Calculated properties

According to PBE, Na₃PSe₃ (P2₁3) (remark: doubtful) has a hole effective mass (harmonic mean over directions) of 5.820 m0.
According to HSE06, CaO (burnt lime) (P6₃/mmc) has a calculated electronic band gap of 5.18 eV. In experiments on CaO (Fm-3m), the band gap is 7.0 eV.